Calculations on CaAu₂Ge (space group Pnma) with DFT-r2SCAN yield a plasma frequency of 3.84 eV, a rms Fermi velocity of 5.14 ×10⁵ m/s, a resistivity times mean free path of 18.5 ×10⁻¹⁶ Ω m², a lowest plasma frequency of 3.29 eV, a highest plasma frequency of 4.25 eV and a resistivity times mean free path along best axis of 14.3 ×10⁻¹⁶ Ω m².
With DFT-r2SCAN, we obtain for D8m pentamolybdenum trisilicide a volume of 14.2 Å³ per atom. In experiments on it, the volume is 14.17 Å³/atom (diffraction).
With EAM (force field), we obtain for TaW₆Cu (space group P4/mmm) an elastic constant C44 of 133.5 GPa, a Poisson's ratio (Hill average) of 0.286, a longitudinal speed of sound in a polycrystal of 4.838 km/s, a transverse speed of sound in a polycrystal of 2.649 km/s and an elastic Debye temperature of 350.1 K.
Calculations on Sr₄Si₃GeF₄ (space group Pm) with DFT-HSE06 yield a density of 3.966 g/cm³, a mean distance to the nearest neighbour of 2.482 Å, a lattice constant a of 6.953 Å, a lattice constant b of 4.013 Å, a lattice constant c of 9.054 Å and a β of the conventional cell of 104.8 °.
Calculations on BaAs₂P (space group C2/m) (at 300 K) with r2SCAN+rVV10 yield a lattice thermal conductivity of 2.3 W/(m K), an isotopically pure lattice thermal conductivity of 2.3 W/(m K), a lattice thermal conductivity in 100 nm grains of 1.6 W/(m K), a lattice thermal diffusivity of 1.6 mm²/s, an isochoric heat capacity of 1.45 MJ/(m³ K) and a heat capacity weighted anharmonic linewidth percent of frequency of 1.6.
With r2SCAN+U+rVV10, we obtain for TlMoH₂Cl₈ (space group P1̄) a volume of 22.8 Å³ per atom.
With DFT-HSE06, we obtain for Fe(SeO4)F (space group P-1) a sizes of the largest moments within atomic spheres (Fe) of 4.08 μB.
With r2SCAN+rVV10, we obtain for TiAs (space group P63/mmc) a volume of 17.1 Å³ per atom.
With r2SCAN shifted to the HSE06 gap, we obtain for cadmium pyroniobate (Cd₂Nb₂O₇) (space group Ima2) a refractive index at 589 nm (along a) of 2.35, a refractive index at 589 nm (along b) of 2.34 and a refractive index at 589 nm (along c) of 2.31.
With DFT-HSE06, we obtain for Cs₂PuI₆ (space group Fm3̄m) a theoretical band gap of 1.34 eV.
With r2SCAN with HSE06 band edges, we obtain for a vacant P site (Va_{P}) in SrCaZnP₂ (space group Cmc2₁) (site 4a at 0 0.42 0.8) (remark: further charges may be stable) a unpaired electrons (charge +2) of 1 and a unpaired electrons (charge +1) of 0.00.
With r2SCAN+U, we obtain for Sr₄Cu₆F₁₉ (space group I23) a site moments (Cu) of 0.68 μB.
Calculations on Cl replacing O (Cl_{O}) in strontium tungstate (SrWO₄) (space group P4/nbm) (in the growth that favours it most) with r2SCAN with HSE06 band edges (remark: further charges may be stable) yield a formation energy with Fermi level at valence band top (charge +1) of -1.48 eV and a formation energy with Fermi level at valence band top (charge 0) of 2.04 eV.
Calculations on SiC(110) (F4̄3m) covered by cubic FeNi₃(110) with r2SCAN+rVV10 with HSE06 band edges (remark: this method failed a lab check: a barrier's change between two metals on one substrate) yield an electron barrier of 0.86 eV and a hole barrier of 1.36 eV.
With DFT-r2SCAN, we obtain for Ni₅PdSbTe₂ (space group I4mm) an electrons per atom (filled shells, Sb 5p) of 3.6, a band centre from the Fermi level (filled shells, Sb 5p) of -5.28 eV, an electrons per atom (filled shells, Te 5s) of 1.8, a band centre from the Fermi level (filled shells, Te 5s) of -12.49 eV, an electrons per atom (filled shells, Te 5p) of 4.3 and a band centre from the Fermi level (filled shells, Te 5p) of -4.45 eV.
Calculations on C₁₆H₁₄N₄O₂S (space group P1̄) with DFT-HSE06 yield a theoretical least direct gap of 3.59 eV and a theoretical band gap with spin-orbit coupling of 3.57 eV.